Simulation summary

Calculations on O_Bi in half-Heusler LaPdBi (optimal growth conditions for forming the defect) with r2SCAN+rVV10 with HSE06 band edges yield a defect formation energy at the valence band maximum (q = +1) of 3.31 eV and a defect formation energy at the valence band maximum (q = 0) of 3.77 eV.
With r²SCAN, we obtain for Ba₃SrRe₂O₉ (space group P6₃/m) a spacing between the uppermost valence band and the next one of like spin of 0.00 eV.
With r²SCAN, we obtain for Tl₂PbP₂O₇ (space group R32) a nearest-neighbour P–O distance of 1.52 angstrom, a nearest-neighbour Pb–O distance of 2.55 angstrom and a nearest-neighbour Tl–O distance of 2.67 angstrom.
With r²SCAN, we obtain for a statistically disordered mixed crystal of Ir₀.₂₅Pd₀.₇₅Ge (space group Pnma) an enthalpy of mixing of -22.7 meV/atom, a regular solution parameter Ω of -0.242 eV per shared site, a crystallographic density Dx of 10.45 g cm⁻³ and a deviation from Vegard's law, (V − V_Vegard)/V_Vegard of -0.5 %.
Calculations on NaPb₄S₅ (space group Immm) with r2SCAN+rVV10 yield a magnetization M of 0.00 μB/atom.
Calculations on SrMg₂F₆ (space group P3̄1m) with a hybrid's calculation of manganese's light (HSE06 ΔSCF on r2SCAN+U's structure, scaled to measurement) yield a Mn²⁺ emission energy of 2.065 eV.
With LDA, we obtain for Mn₄FePtNi₄ (space group P4/m) a cell volume per atom of 11.6 A^3/atom.
In the lab, Sr3BPO3 (P63/mmc) shows a volume of 19.02 Å³/atom (diffraction). Calculations on Sr₃BPO₃ (space group P6₃/mmc) with SevenNet-0 (machine-learned potential) yield a cell volume per atom of 19.6 A^3/atom.
Calculations on Mg₂BiS (space group R3̄m) with SevenNet-l3i5 (machine-learned potential) yield a lowest zone-centre optic mode frequency (negative when imaginary) of 58.09 cm^-1.
Calculations on NaCl-type zinc monoselenide (at 4 GPa) with MS-PBEl yield an electronic DOS in a window of about ±0.2 eV centered on the Fermi energy of 0.307 states/eV per atom and a mean Fermi speed of 4.779 10⁵ m/s.
Calculations on norbergite (Mg₃SiO₄F₂) with r²SCAN yield a formation energy per atom of -3.32 eV per atom.
Calculations on Ba₂MgB₂S₆ (space group R3̄m) with r²SCAN yield an electron effective mass mn* (density of states) of 0.45 m_e, a Nc at 300 K of 7.5e+18 cm⁻³, an E_CB2 − E_CB1 of 1.24 eV, a hole effective mass of 0.58 m_e, a density of states effective mass of holes of 0.75 m_e and an effective density of states in the valence band at 300 K of 1.6e+19 cm⁻³.
Calculations on Ta(110)/LiTaO₃(112̄0) with r2SCAN+rVV10 (remark: this method failed a lab check: work of separation) yield a work of separation (WoS) of 2.72 J m-2.
With r²SCAN, we obtain for BaCa2MgPt (space group P4/mmm) a cell volume per atom of 34.0 A^3/atom.
With r²SCAN, we obtain for Ca3Co4P4 (space group I-43m) a calcium 3d density of states at the Fermi energy per eV per calcium atom of 0.13, a cobalt 3d density of states at the Fermi energy per eV per cobalt atom of 0.44 and a phosphorus 3p density of states at the Fermi energy per eV per phosphorus atom of 0.20.
With HSE06, we obtain for CsBe4(BO3)3 (space group Pnma) a calculated direct band gap of 7.25 eV and a bandgap calculated with spin–orbit coupling (SOC) of 7.23 eV.
With r2SCAN+rVV10, we obtain for SrYAgTeSe₂ (space group Cmcm) an average partial charge on silver by Bader partitioning of 0.00 e, an average partial charge on strontium by Bader partitioning of 1.52 e, an average partial charge on yttrium by Bader partitioning of 1.93 e, an average partial charge on tellurium by Bader partitioning of -1.02 e and an average partial charge on selenium by Bader partitioning of -1.22 e.
Calculations on V_N in β-Ca₃Al₂N₄ (Wyckoff position 8f (0.16, 0.07, 0.58)) with r2SCAN with HSE06 band edges (remark: further charges may be stable) yield a number of unpaired electrons per defect of charge +3 of 0.00, a number of unpaired electrons per defect of charge +2 of 1 and a number of unpaired electrons per defect of charge +1 of 0.00.
Calculations on MgF₂(110)/BaMgF₄(010) with r2SCAN+rVV10 yield a work of separation (WoS) of 0.59 J m-2, a closest atomic contact across the interface of 2.02 angstrom and an interface dipole potential of 2.11 eV.
Calculations on LiCoMnO₄ (space group Imma) with r2SCAN+U yield a Co 3d PDOS per atom integrated over occupied states of 7.2, a centre of gravity of the occupied Co 3d states with respect to the top of the valence band of -1.86 eV, a Mn 3d PDOS per atom integrated over occupied states of 4.8, a centre of gravity of the occupied Mn 3d states with respect to the top of the valence band of -4.13 eV, an O 2p PDOS per atom integrated over occupied states of 5.0 and a centre of gravity of the occupied O 2p states with respect to the top of the valence band of -3.22 eV.
With LAK, we obtain for MgPt2Al (space group P4/mmm) (-0.5% uniaxial strain along [001]) a calculated band-gap energy of 0.00 eV.
Calculations on a (100)-oriented RbTa₂SbO₈ surface (space group P2/c) with r2SCAN+rVV10 yield a depth of the valence band maximum below the vacuum level in semilocal DFT of 3.80 eV and a surface electron affinity χ from a semilocal functional of 0.48 eV.
With r²SCAN, we obtain for Hf(SeO₃)₂ (hafnium(IV) selenite) (space group P2₁/c) (at a temperature of 300 K) a heat-carrier mean free path (median) of 4.0 nm, a median vg (heat carriers) of 1.8 km/s and a median lifetime of heat-carrying phonons of 2.4 ps.
With r²SCAN, we obtain for HgSnTeO₆ (space group P3̄1c) an E_hull of 11 meV/atom, a cohesion energy of 3.72 eV per atom, a crystallographic density Dx of 7.51 g cm⁻³ and a SOC-corrected formation energy of -1.146 eV per atom.